According to r²SCAN+rVV10, averaged at 300 K, NaMn2AuAs2 [I4mm] has a mean hole effective mass mh* of 0.41 m_e.
At the r²SCAN level, TlAgSe [P4/nmm] shows a calculated energy band gap of 0.6 eV.
According to r²SCAN, Na2ZrS3 [C2/m] has an E_form of -1.7 eV/atom.
At the r²SCAN+rVV10 level, LaY3 [Pm-3m] shows a crystal density of 4.97 g/cm3, an energy relative to competing phases of 75 meV/atom, an E_coh of 4.24 eV/atom and a density of states at the Fermi level of 1.38 per eV per atom.
According to GGA-PBEsol, SrMn2O4 [Ama2] has an E_form of -2.0 eV/atom.
At the GGA-PBEsol level, 3R-calcium disilicide [R-3m] (at p = 4 GPa) shows a calculated energy band gap of 0.0 eV. Experiment gives CaSi2 (3-layer polytype, R-3m) at ambient pressure a band gap of 0 eV (metallic, no gap).
At the GGA-PBE level, MgZrAu2 [Fm-3m] shows an average volume per atom of 19 A^3/atom.
According to HSE, KHgClF2 [Pm] has a calculated energy band gap of 3.9 eV.
According to GW (G0W0 from PBE), AlSb [F-43m] has a calculated energy band gap of 1.6 eV. When it is measured, the band gap is 1.63 eV (300 K, bulk).
According to r²SCAN+rVV10, Mn3O2Cl2 [R-3m] has a magnetic moment per atom of 0.0 μ_B/atom.
At the revPBE+D3(BJ) level, rock-salt CdS [Fm-3m] shows an E − EWZ of -14.60 meV/atom.
According to r²SCAN with independent particles and HSE06's gap, where absorption reaches 1 per μm, Li2CuNbS4 [P-42m] (remark: by direct transitions alone, 0.33 eV above the indirect gap) has a photon energy at which the absorption coefficient reaches 1 μm⁻¹ of 3.39 eV.